1. CaGeSi (No. 109), wavelength: 300, thickness: 10: PBEsol, from the optical spectrum plasma frequency ω_p of the free electrons 4.11 eV
2. alpha-chromium, pressurized to 8 GPa: PET-OMAD-S (machine-learned potential) longitudinal wave velocity of the polycrystalline aggregate 7.253 km s⁻¹, transverse wave speed c_T in a polycrystalline solid 3.592 km s⁻¹, Θ_D (elastic) 543.6 K; vs lab value: Cr (Im-3m) at ambient pressure: longitudinal speed of sound 6.65 km/s (isotropic), transverse speed of sound 4005 m/s (293 K); Cr (bcc, Im-3m) at ambient pressure: Debye temperature 630 K
3. Au(NH3)Br (No. 11): r2SCAN+D4 (remark: without LO-TO splitting) maximum zone-center phonon frequency (no LO-TO splitting) 3542 cm^-1
4. EuAu2In (No. 63): GGA-PBE net magnetization 0.0 Bohr magnetons per atom
5. inverse spinel nickel manganite (No. 74): r2SCAN meta-GGA formation energy -1.8 eV per atom
6. VFeP (No. 62): GGA-PBE shear modulus 132.1 GPa, elastic modulus 336 GPa
7. L12-ordered Fe3Pt: r2SCAN meta-GGA max. atomic moment 3.11 μ_B, magnetization 2.08 T, magnitude of the spin polarization at the Fermi level 77 %, energy change from FM to the most stable non-FM ordering 118 meV per magnetic atom; vs lab value: ordered moment 2.7 μB (ordered fcc, for Fe), saturation moment per atom 2.15 μB
8. Ba2Mg2SnN4 (No. 72), start: r²SCAN: G0W0 from r2SCAN minimum direct G0W0 band gap (r2SCAN starting point) 2.91 eV, difference between the direct and fundamental band gaps (G0W0 from r2SCAN) 0.00 eV
9. SrWSe4 (I41/a): PET-OMAD-S (machine-learned potential) G_H 9.29 GPa, E_VRH 25.45 GPa, elastic stiffness c11 49.98 GPa, elastic stiffness c12 25.64 GPa, elastic stiffness c13 25.70 GPa, elastic stiffness c33 40.00 GPa
10. FeO(OH) (iron oxyhydroxide) (No. 8): r2SCAN+U calculated smallest direct band-gap energy E_g,dir 2.19 eV
11. TiWPtCu (No. 99): GGA-PBEsol lowest ω_opt(Γ) (< 0 if imaginary) 140.7 cm^-1
12. Ba2SrSi6 (No. 164): isotropic Eliashberg theory in PBEsol superconducting critical temperature T_c from the isotropic Eliashberg equations 0.1 K
13. HfAuSi (No. 62): r2SCAN meta-GGA formation energy -0.6 eV per atom
14. AlO(OH) (aluminum oxyhydroxide) (No. 160): r2SCAN+rVV10 ρ_calc 3.19 g/cm³, energy relative to competing phases 28 meV per atom, atomisation energy per atom 5.47 eV per atom; vs lab value: AlO(OH) (phase not stated): density 3.01 g/cm³
15. B2 MgAg (Pm-3m), +4.5% biaxial strain in the (001) plane: PBE+D3(BJ) (remark: doubtful: the k-mesh, or the interpolation on it, may be too coarse) mean in-plane stress σ_∥ (positive = tensile) 3.907 GPa
16. Hf (hafnium) (No. 225): GGA-PBE DOS near E_F (about ±0.2 eV) 1.492 states/eV per atom, avg. Fermi velocity v_F 4.469 10⁵ m/s, ħω_p (directional average) 6.187 eV, direction-averaged ρλ 6.315 10⁻¹⁶ Ω m²
17. C2H4N3S2Cl (No. 2): r2SCAN+D4 net magnetization 0.0 Bohr magnetons per atom
18. ZrWGe2 (No. 59): WC DOS near E_F (about ±0.4 eV) 0.519 states/eV per atom
19. MnOs (No. 51): r2SCAN meta-GGA formation energy -0.1 eV per atom
20. bismuth iron garnet (Bi3Fe5O12): r2SCAN+U formation energy -1.6 eV per atom
21. Zr2MoTc3 (R-3m): anisotropic Eliashberg theory in r2SCAN superconducting transition temperature from anisotropic Eliashberg theory with the r2SCAN functional 8.7 K
22. K2CuFeF6 (Fm-3m): r2SCAN meta-GGA formation energy -2.6 eV per atom
23. wurtzite AlN (P63mc): GGA-PBEsol average volume per atom 10 Å^3/atom; vs lab value: volume 10.43 Å³/atom (diffraction)
24. Mg2Ti2C (R-3m), no spin: r2SCAN meta-GGA average volume per atom 17 Å^3/atom